First-principles data

[DFT-r2SCAN] MoNi2Pd5 in Pbam: E_hull = 72 meV atom⁻¹, cohesive energy = 4.43 eV atom⁻¹, Fermi-level density of states = 0.76 per eV per atom, Sommerfeld constant without mass enhancement = 14.24 mJ/(mol K²), theoretical density = 11.16 g/cc
[DFT-r2SCAN] intermetallic ScAlSn in Cmcm, No. 63: E_hull = 103 meV atom⁻¹, cohesive energy = 4.05 eV atom⁻¹, Fermi-level density of states = 0.38 per eV per atom, Sommerfeld constant without mass enhancement = 2.67 mJ/(mol K²), theoretical density = 4.98 g/cc, ΔHf (incl. SOC) = -0.425 eV atom⁻¹
[DFT-r2SCAN] intermetallic CrRh in C2/m, No. 12: cohesive energy = 4.59 eV atom⁻¹, Fermi-level density of states = 0.75 per eV per atom, Sommerfeld constant without mass enhancement = 3.52 mJ/(mol K²), theoretical density = 9.45 g/cc
[DFT-r2SCAN] intermetallic Ti₁₁Ni₄Zn₉ in Cmmm, No. 65: E_hull = 3 meV atom⁻¹, cohesive energy = 3.80 eV atom⁻¹, Fermi-level density of states = 0.61 per eV per atom, Sommerfeld constant without mass enhancement = 34.8 mJ/(mol K²), theoretical density = 6.38 g/cc
[DFT-r2SCAN] intermetallic Au₆Zn₆Ga in P6/mmm, No. 191: E_hull = 93 meV atom⁻¹, cohesive energy = 2.61 eV atom⁻¹, Fermi-level density of states = 0.25 per eV per atom, Sommerfeld constant without mass enhancement = 7.7 mJ/(mol K²), theoretical density = 12.84 g/cc, ΔHf (incl. SOC) = -0.135 eV atom⁻¹
[DFT-r2SCAN] intermetallic Y₂Rh₅Ga₂Bi in P4/mbm, No. 127: E_hull = 0.0 meV atom⁻¹, cohesive energy = 5.13 eV atom⁻¹, Fermi-level density of states = 0.24 per eV per atom, Sommerfeld constant without mass enhancement = 5.7 mJ/(mol K²), theoretical density = 9.89 g/cc, ΔHf (incl. SOC) = -0.773 eV atom⁻¹
[DFT-r2SCAN] intermetallic Ba₂Ir₃CuSn₄ in P4̄m2, No. 115: E_hull = 62 meV atom⁻¹, cohesive energy = 4.67 eV atom⁻¹, Fermi-level density of states = 0.66 per eV per atom, Sommerfeld constant without mass enhancement = 15.5 mJ/(mol K²), theoretical density = 9.82 g/cc, ΔHf (incl. SOC) = -0.421 eV atom⁻¹
[PBEsol+DMFT at 600 K with a fixed double counting] intermetallic Ni₂Pt₃ in P4/m, No. 83, double counting: fixed, bands: pbesol, kelvin: 600: magnetic-ion share of the DMFT DOS at the gap edge where that share is smaller (0 if gapless or if a wide band sets the gap) = 0.00 %, electronic heat capacity coefficient by DMFT = 31.5 mJ/(mol K²)
[DFT-r2SCAN] CeEuB₈ (cerium europium boride) in Cmmm, No. 65: E_hull = 0.0 meV atom⁻¹, cohesive energy = 6.17 eV atom⁻¹, Fermi-level density of states = 0.31 per eV per atom, Sommerfeld constant without mass enhancement = 7.2 mJ/(mol K²), theoretical density = 5.95 g/cc
[DFT-r2SCAN] MgZrCoPt in F-43m: E_hull = 26 meV atom⁻¹, cohesive energy = 5.11 eV atom⁻¹, Fermi-level density of states = 0.35 per eV per atom, Sommerfeld constant without mass enhancement = 3.28 mJ/(mol K²), theoretical density = 9.40 g/cc, ΔHf (incl. SOC) = -0.648 eV atom⁻¹
[PBEsol+DMFT] 1T-NbS₂: electronic specific heat coefficient Cel/T = 5.136 mJ/(mol K²); vs observed: NbS2 (P63/mmc): Sommerfeld coefficient 18.39 mJ/(mol K²) (below 10 K, from the heat capacity, on a polycrystal)
[r2SCAN+U] Bi₂NiInO₆ (bismuth nickel indium oxide) in Pc, No. 7: vibrational entropy at 50 K = 23 J/(mol K), vibrational entropy at 100 K = 72 J/(mol K), vibrational entropy at 200 K = 169 J/(mol K), vibrational entropy at 298 K = 247 J/(mol K), vibrational entropy at 600 K = 406 J/(mol K), vibrational entropy at 1000 K = 530 J/(mol K)
[DFT-r2SCAN] intermetallic NbMnRu₂ in P4/mmm, No. 123: E_hull = 0.0 meV atom⁻¹, cohesive energy = 5.87 eV atom⁻¹, Fermi-level density of states = 0.46 per eV per atom, Sommerfeld constant without mass enhancement = 4.32 mJ/(mol K²), theoretical density = 9.88 g/cc
[DFT-r2SCAN] intermetallic MgIrPdGa in F4̄3m, No. 216: E_hull = 28 meV atom⁻¹, cohesive energy = 4.54 eV atom⁻¹, Fermi-level density of states = 0.36 per eV per atom, Sommerfeld constant without mass enhancement = 3.36 mJ/(mol K²), theoretical density = 11.32 g/cc, ΔHf (incl. SOC) = -0.580 eV atom⁻¹
[DFT-r2SCAN] WC-type MoN in P6̄m2, No. 187: E_hull = 140 meV atom⁻¹, cohesive energy = 5.62 eV atom⁻¹, Fermi-level density of states = 0.53 per eV per atom, Sommerfeld constant without mass enhancement = 2.48 mJ/(mol K²), theoretical density = 9.06 g/cc; vs observed: MoN (hexagonal): density 9.2 g/cm³ (298 K)
[r2SCAN+U] BiNi₂BP₂O₁₀ in P2₁/m, No. 11: Cv(50 K) = 37 J/(mol K), Cv(100 K) = 101 J/(mol K), Cv(200 K) = 197 J/(mol K), Cv(298 K) = 258 J/(mol K), Cv(600 K) = 344 J/(mol K), Cv(1000 K) = 376 J/(mol K)
[PBEsol+DMFT] La4Pd3O8 in I4/mmm, +1.6% biaxial strain in the (001) plane: electronic specific heat coefficient Cel/T = 12.36 mJ/(mol K²)
[DFT-r2SCAN] Sr₂ZrIrO₆ (strontium zirconium iridium oxide) in I4/m, No. 87: E_hull = 0.0 meV atom⁻¹, cohesive energy = 6.07 eV atom⁻¹, Fermi-level density of states = 0.33 per eV per atom, Sommerfeld constant without mass enhancement = 7.8 mJ/(mol K²), theoretical density = 7.06 g/cc, ΔHf (incl. SOC) = -2.739 eV atom⁻¹
[DFT-r2SCAN] intermetallic Ti₂Ta₂Nb₃ in C2/m, No. 12: E_hull = 54 meV atom⁻¹, cohesive energy = 6.32 eV atom⁻¹, Fermi-level density of states = 1.56 per eV per atom, Sommerfeld constant without mass enhancement = 25.83 mJ/(mol K²), theoretical density = 9.84 g/cc, ΔHf (incl. SOC) = 0.048 eV atom⁻¹
[DFT-r2SCAN] MnNi₅Sb (manganese nickel antimonide) in P4/mmm, No. 123: E_hull = 98 meV atom⁻¹, cohesive energy = 4.24 eV atom⁻¹, Fermi-level density of states = 0.63 per eV per atom, Sommerfeld constant without mass enhancement = 10.36 mJ/(mol K²), theoretical density = 8.54 g/cc, ΔHf (incl. SOC) = -0.090 eV atom⁻¹
[DFT-r2SCAN] intermetallic Zr₃CoNi₂Al₃ in P6̄2m, No. 189: E_hull = 29 meV atom⁻¹, cohesive energy = 5.26 eV atom⁻¹, Fermi-level density of states = 0.64 per eV per atom, Sommerfeld constant without mass enhancement = 13.50 mJ/(mol K²), theoretical density = 6.21 g/cc
[PBEsol+DMFT] CoAu₂CuGe₂ (cobalt gold copper germanide) in Immm, No. 71: electronic specific heat coefficient Cel/T = 12.600 mJ/(mol K²)
[PBEsol+DMFT] Mn₆NO in R3̄, No. 148 (remark: not the ground state): electronic specific heat coefficient Cel/T = 95.92 mJ/(mol K²)
[PBEsol+DMFT] BaVNiAsP in C222₁, No. 20: electronic specific heat coefficient Cel/T = 36.315 mJ/(mol K²)